Simulation summary

Within r²SCAN, CaSbAsO6 (space group P312, #149) is found to have a me* of 0.43 m_e.
SrMg2SbBi (space group P3m1, #156) was studied in PBEsol+D3(BJ), where its me* equals 0.28 m_e.
Within r²SCAN+U, Ni2ScGeO6 (space group P1, #1) is found to have a me* of 3.80 m_e.
GaAlPSb (space group P-4m2, #115) was studied in r²SCAN, where its me* equals 0.15 m_e.
Cd5S3SeTe (space group Imm2, #44) was studied in HSE, where its me* equals 0.14 m_e.
Within r²SCAN, AgCuCdSiS4 (space group I-4) is found to have a me* of 0.23 m_e.
Within r²SCAN+rVV10, BaY2Te4 (space group Pnma, #62) is found to have a me* of 0.46 m_e.
Rb3YCl6 (space group R-3) was studied in HSE03, where its me* equals 0.48 m_e.
C4H9N (space group P2_1/c, #14) (+6.75% [100]/[010] shear strain) was studied in r²SCAN+rVV10 (remark: doubtful: the cell may not be fully relaxed), where its me* equals 1.27 m_e.
Within r²SCAN, Ra2CmRuO6 (space group Fm-3m, #225) is found to have a me* of 0.45 m_e.
Within MGGAC, selenium monosulfide (SeS) (space group P1, #1) (6 GPa) is found to have a me* of 0.84 m_e.
Within GGA-PBEsol, Ag2VPO6 (space group C2/m, #12) (+2% isotropic strain within the (100) plane) (remark: doubtful) is found to have a me* of 4.01 m_e.
Within r²SCAN, TlCoTiS3 (space group P2_1/m, #11) is found to have a me* of 1.90 m_e.
CuAu-type copper indium sulfide was studied in r²SCAN, where its me* equals 0.08 m_e. When CuInS2 (I-42d) is measured, the electron mass is 0.16 m_e.
Zn3InAlSe6 (space group R3, #146) was studied in PBEsol+D3(BJ), where its me* equals 0.13 m_e.
Within r²SCAN, LiTl(BF4)2 (space group R-3) is found to have a me* of 1.10 m_e.